Computed values

- Ge: the Ge(001) surface with 3 O and 2 H added, structure 0f3954: PBEsol energy from the start 0.78 eV
- C15 Rh2Eu: r²SCAN shear modulus 48 GPa, Young's modulus 128 GPa
- monoclinic ZrYAs4 (P2_1/m): r²SCAN volume 20.5 Å³ per atom
- tetragonal Co2NbSi2 (I4/mmm): r²SCAN density 7.05 g/cm³, energy above competing phases 121 meV/atom, cohesive energy 5.53 eV/atom, states at Fermi level 0.43 per eV per atom
- monoclinic Mn2NiCl6 (C2/m): r2SCAN+U largest atomic moment 4.48 μB, magnetisation 0.48 T, lead of parallel spins over the best other order -30 meV per magnetic atom
- K2CoMn2S4 (C222): r²SCAN density 3.04 g/cm³, energy above competing phases 14 meV/atom, cohesive energy 3.88 eV/atom
- beta-platinum(IV) oxide (Pnnm): rev-vdW-DF2 formation energy -0.61 eV per atom [lab value: PtO2 (phase not stated): formation enthalpy -133.3 kJ/mol]
- cubic WRb3 (Fm-3m): PBE (remark: doubtful: the cell and its end members may not have kept one structure) energy of mixing from Rb and W in the Im-3m structure 2030 meV/atom
- trigonal Zr4Mg6As3Se7 (P-3m1): r2SCAN+rVV10 density 5.28 g/cm³, energy above competing phases 47 meV/atom, cohesive energy 4.55 eV/atom, states at Fermi level 0.23 per eV per atom
- ZrMn6Al3As3 (P-6m2), +3% biaxial strain in the (0001) plane: SCAN net magnetic moment 1.05 μB per atom
- monoclinic Bi4SSeTe4 (C2/m), 2D slab, 1-layer-thick film: PET-OMAD-S+D3(BJ) (machine-learned potential) cleavage energy 0.68 J/m²
- hexagonal Pt2SrP (P6_222): r²SCAN density 10.64 g/cm³, energy above competing phases -2 meV/atom, cohesive energy 5.19 eV/atom, states at Fermi level 0.41 per eV per atom
- hexagonal RhPdO2 (P6_3/mmc): r²SCAN density 8.32 g/cm³, energy above competing phases -17 meV/atom, cohesive energy 4.54 eV/atom, states at Fermi level 0.15 per eV per atom
- AlB2-type scandium diboride: anisotropic Eliashberg theory in r2SCAN superconducting temperature by anisotropic Eliashberg theory in r2SCAN 0.2 K
- BeCr12GeO21 (R3): r2SCAN+U formation energy -2.34 eV per atom
- BaYAgTe3 (Cmcm), gap: HSE06, wavelength: 589, thickness: 500: an independent-particle absorption spectrum with spin-orbit coupling (r2SCAN, with HSE06's shift) computed height of the onset of absorption above the band gap with spin-orbit coupling 0.72 eV, refractive index at 589 nm with spin-orbit coupling 3.20, birefringence at 589 nm with spin-orbit coupling 0.085
- trigonal ordered In0.5Ga0.5S (P-3m1), 2D slab, number of layers: 2: PET-OMAD-S+D3(BJ) (machine-learned potential) cleavage energy 0.49 J/m²
- alpha-lithium aluminum oxide (R-3m): PBEsol elastic constant C33 258.7 GPa, elastic constant C44 67.45 GPa, Poisson's ratio (Hill average) 0.205, longitudinal speed of sound in a polycrystal 9.315 km/s, transverse speed of sound in a polycrystal 5.673 km/s, elastic Debye temperature 931.0 K [lab value: LiAlO2 (phase not stated): Debye temperature 676 K (calorimetric, low-temperature heat capacity)]
- rhombohedral ferric oxyhydroxide (FeO(OH)) (R3m): r2SCAN+U+rVV10 density 3.98 g/cm³, energy above competing phases 57 meV/atom [lab value: FeO(OH) (goethite, Pnma): density 4.26 g/cm³ (X-ray density)]
- orthorhombic palladium tetrafluoride (PdF4) (Cmmm): r2SCAN+rVV10 formation energy -1.29 eV per atom
- orthorhombic SnAu2Mn6 (Fmmm): r²SCAN largest atomic moment 3.91 μB, magnetisation 0.00 T, size of the spin polarisation at Fermi level 0.0 %, lead of parallel spins over the best other order -164 meV per magnetic atom
- rhombohedral Cd3Sr2I10 (R-3m): HSE06+D3 formation energy -1.14 eV per atom
- Ca2CdSb2 (Cmc21): r2SCAN+rVV10 (remark: without LO-TO splitting) highest zone-center phonon frequency 235 cm⁻¹
- rocksalt lead(II) selenide: r²SCAN volume 29.5 Å³ per atom [lab value: volume 28.45 Å³/atom (120 K, diffraction)]